The measured electron affinity of ruthenium is 1.05 eV. The electron affinity of nitrogen is not positive, as its atom forms no stable anion. For rubidium, the electron affinity is 0.49 eV. The measured electron affinity of hydrogen is 0.75 eV. Hafnium's electron affinity is 0.18 eV. Tables give the electron affinity of selenium as 2.02 eV. What is the electron affinity of manganese? It is zero or negative, since the atom doesn't bind an extra electron. For sodium, the electron affinity is 0.55 eV. The measured electron affinity of iodine is 3.06 eV. Cadmium has no positive electron affinity: its atomic anion is unbound.